[GGA-PBEsol] HfVN2 [R3m]: ω_p ∥ c = 2.959 eV, bulk resistivity × MFP, directional mean = 14.57 10⁻¹⁶ Ω m², bulk resistivity × MFP, basal plane = 13.93 10⁻¹⁶ Ω m², ρλ along the c-axis = 16.08 10⁻¹⁶ Ω m², Hill-averaged Poisson ratio = 0.342, longitudinal acoustic velocity (polycrystalline average) = 5.855 km/s
[GGA-PBE] B2Ca2Rh5 [Pbam]: formation energy from the elements = -0.43 eV/atom
[r²SCAN] Ni3TiZr5 [Fmmm]: maximum local magnetic moment = 0.27 Bohr magnetons, saturation magnetic polarisation J_s = 0.02 T, magnitude of the spin polarization at the Fermi level = 2 %, E(lowest non-FM order) − E(FM) = 1 meV per magnetic atom
[r²SCAN] FeRuF6 [R-3]: calculated direct band gap = 0.39 eV
[r²SCAN] Hf2SbTi [I-4], non-spin-polarized: formation energy from the elements = -0.43 eV/atom
[PET-OMAD-S (machine-learned potential)] MoTi2N3 [I4/mmm]: lowest zone-centre optic mode frequency (negative when imaginary) = -34.09 cm^-1
[r2SCAN+rVV10] TaTe2 [R-3m]: net magnetic moment μ = 0.25 μB/atom
[r²SCAN] Hg3S2Cl2 [F222]: net magnetic moment μ = 0.00 μB/atom
[rev-vdW-DF2] rock-salt BaS [Fm-3m]: average volume per atom = 32.4 Å³/atom; vs experiment: volume = 32.58 Å³/atom (diffraction)
[DFT-LDA] wurtz-stannite Cu2MnS4Si: max. atomic spin moment m_s = 4.268 Bohr magnetons; vs experiment: ordered moment = 4.1 μB (for Mn, 2 K, neutron powder diffraction)
[PBE+D3(BJ)] PtS2 [P-3m1], freestanding sheet, 3 ML: cleaving energy = 0.61 J m⁻²
[PET-MAD-S 1.6 (machine-learned potential)] RuSiZr2 [P63/mmc]: lowest zone-centre optic mode frequency (negative when imaginary) = 70.70 cm^-1
[HSE] Y2MgSe4 [Fd-3m]: calculated direct band gap = 2.18 eV
[VASP (PBEsol with hybrid band edges)] solid solution of 10 mol% CuBr in CuI, S-doped at a level of 10^18 cm⁻³, after growth at 250 °C with anion share 0.6: log₁₀ of the valence-band hole concentration in cm⁻³ = 18.43, E_A − E_V = 0.354 eV, log₁₀ of the charge carried by compensating defects in e per cm³ = 17.9, log10 dopant solubility [cm^-3] = 17.01, chemical potential excess over saturation = 0.0524 eV
[GGA-PBEsol] Al2CuNi [P4/mmm]: formation energy from the elements = -0.46 eV/atom
[r²SCAN] Cl4Li2Mg [Pna21]: static relative permittivity = 4.2
[r2SCAN, from the Fermi surface] Cd9Sc2Zr5 [P4/mmm]: mean intraband plasma frequency = 2.24 eV
[GGA-PBE] O5Pb3Si [P21]: average volume per atom = 17.4 Å³/atom
[r2SCAN+rVV10] Hg2O4U [R-3m]: K_0 = 108 GPa
[HSE] AuS2Tl [P21/c]: calculated direct band gap = 1.01 eV
[r2SCAN+rVV10] AgCl6FeRb2 [I4/m]: calculated direct band gap = 0.62 eV
[GGA-PBEsol] HfGeN2 [R3m]: hole effective mass (harmonic mean over directions) = 0.577 m₀, G_VRH = 47.84 GPa, Young's modulus (Voigt–Reuss–Hill average) = 130.8 GPa, elastic modulus C11 = 207.5 GPa, elastic modulus C12 = 131.7 GPa
[r2SCAN+rVV10] CoSn17Se35Br [Cm]: density = 5.80 g/cm3, energy relative to the most stable decomposition products = 8 meV/atom, cohesive energy = 3.40 eV/atom
[vdW-DF-cx] PdPtTe3 [R-3m]: density = 9.68 g/cm3, energy relative to the most stable decomposition products = 10 meV/atom, DOS(E_F) = 0.34 per eV per atom